First-principles data

Formula & Symmetry & System & lab value & Theory & Remark & Result \\
\hline
AlAsO4 & Cmcm, orthorhombic & - & AlAsO4 (trigonal, P3121): refractive index 1.596 (at 589.6 nm) & G0W0+BSE & - & E_B of the lowest-lying direct exciton 0.763 eV; RI at 589 nm (incl. excitons) 1.725 \\
3R-CuAlO2 & - & uniaxially strained by +0.8% along [11-20] & unstrained CuAlO2 (R-3m): volume 10.04 Å³/atom (diffraction) & AM05 & - & volume per atom 10.0 Å³/atom \\
Ba2SrCaAu & P4/mmm & - & - & DFT (r2SCAN) & - & luminous transmittance of a 10 nm thick film 58 %; spectral width of the hyperbolic regime 0.00 eV; mean imaginary part of the interband dielectric function from 800 to 2500 nm 28 \\
beta-B2O3 & - & - & - & DFT (r2SCAN) & - & electronic contribution to the dielectric constant from r2SCAN 2.89 \\
Nb2O2(SO4)3 & Pna21, orthorhombic & - & - & hybrid DFT (HSE06) & - & calculated E_g (direct) 4.78 eV; calculated SOC-corrected band gap 4.74 eV \\
NbPd4Cu5 & P-1, triclinic & - & - & DFT (r2SCAN) & - & average atomic basin volume of niobium from Bader analysis 12.8 Å3; average atomic basin volume of palladium from Bader analysis 16.0 Å3; average atomic basin volume of copper from Bader analysis 11.7 Å3 \\
β-AgI & - & - & formation enthalpy -61.8 kJ/mol (iodargyrite, 298 K) & DFT (PBEsol) & - & ΔH_f -0.19 eV/atom \\
HfNi12Al3 & P4/mmm, tetragonal & - & - & DFT (r2SCAN) & - & N(E_F) with SOC 0.55 per eV per atom; cohesive energy with SOC 4.91 eV/atom \\
AgAu2Al2 & P4/mbm, tetragonal & - & - & DFT (r2SCAN) & - & spectral width of the hyperbolic regime 0.00 eV; mean imaginary part of the interband dielectric function from 800 to 2500 nm 48 \\
rhombohedral BiI3 & R-3 & - & formation enthalpy -150 kJ/mol (298 K) & vdW-DF-cx & - & ΔH_f -0.44 eV/atom \\
rhombohedral Pt3Te4(0001) on hexagonal AlN(0001)A, coincidence cell 2 & - & - & - & r2SCAN+rVV10 with HSE06 band edges & this method failed a lab check: a barrier's change between two metals on one substrate & n-type barrier height 2.41 eV; p-type barrier height 3.24 eV \\
K2AuAsS4 & P21/m, monoclinic & - & - & r2SCAN+rVV10 & - & RMS atomic displacement (K, a axis, 298 K) 0.190 Å; K rms displacement from equilibrium along b, ⟨u_b²⟩^(1/2), at 298 K 0.190 Å; u_rms of K along c at 298 K 0.151 Å; RMS atomic displacement (Au, a axis, 298 K) 0.167 Å; Au rms displacement from equilibrium along b, ⟨u_b²⟩^(1/2), at 298 K 0.167 Å; u_rms of Au along c at 298 K 0.147 Å \\
cubic CaF2 & - & +1.12% shear, axes [110] and [001] & unstrained CaF2 (fluorite, Fm-3m): static permittivity 6.79 (at radio frequencies) & DFT (PBEsol) & - & static ε_r 8.1 \\
Ti2S2SeTe & P3m1, trigonal & - & - & rVV10 & - & bulk elastic modulus 39 GPa \\
LiMgTa2O4F & P-6c2, hexagonal & - & - & hybrid DFT (HSE06) & - & calculated E_g (direct) 2.76 eV \\
Be2SbI & I-42d & (101) surface & - & r2SCAN+rVV10 & - & E_surf 0.50 J/m2 \\